Calculated properties

wurtzite InN in No. 186 by HSE06 → calculated E$_g$ 0.71 eV [lab value: band gap 0.7 eV (photoluminescence)]
FeTeCl$_7$ in No. 1, at 2 gigapascals by HSE06+D3(BJ) → calculated E$_g$ 2.90 eV
Tl$_6$TeO$_{12}$ in No. 148 by r²SCAN → calculated E$_g$ 0.07 eV
BeSiB2P4 in I-4 by DD-r2SCANH → calculated E$_g$ 1.74 eV
NaTlCdSe$_2$ in No. 12, lattice fixed to that of NaTlCdTe$_2$ by HSE06 → calculated E$_g$ 1.68 eV
Na2Li3IrO6 in C2/m by HSE06 → calculated E$_g$ 0.55 eV
Cs$_2$SeS in No. 14 by TASK → calculated E$_g$ 2.71 eV
Ti$_5$GaAl$_4$ in No. 123 by HSE06 → calculated E$_g$ 0.00 eV
mu-W$_6$Fe$_7$ by HSE06 → calculated E$_g$ 0.00 eV
Na$_2$LiSbS$_4$ in No. 5 by HSE06 (remark: doubtful: the cells may differ in a second way, such as a distortion that only some of them made, so their differences needn't come from the stated change) → calculated E$_g$ 2.23 eV
cadmium thiogallate (CdGa$_2$S$_4$), at the r²SCAN equilibrium geometry by DD-r2SCANH with spin-orbit coupling → calculated E$_g$ 3.85 eV [lab value: band gap 3.44 eV (298 K, direct; nature of gap disputed, absorption)]
InNHF in No. 4 by HSE06+D3 → calculated E$_g$ 2.93 eV
RbGa$_3$(SeO$_3$)$_2$F$_6$ in No. 186 by HSE06 → calculated E$_g$ 6.95 eV
LiZr$_6$BCl$_{12}$ in No. 148 by HSE06 → calculated E$_g$ 1.09 eV
Cs$_2$Rb$_2$HgSb$_2$ in No. 166, +2% biaxial strain parallel to (0001) by HSE06 → calculated E$_g$ 1.22 eV
Cd$_3$Zn$_3$SeTe$_5$ in No. 10, at 6 gigapascals by PBEsol → calculated E$_g$ 0.00 eV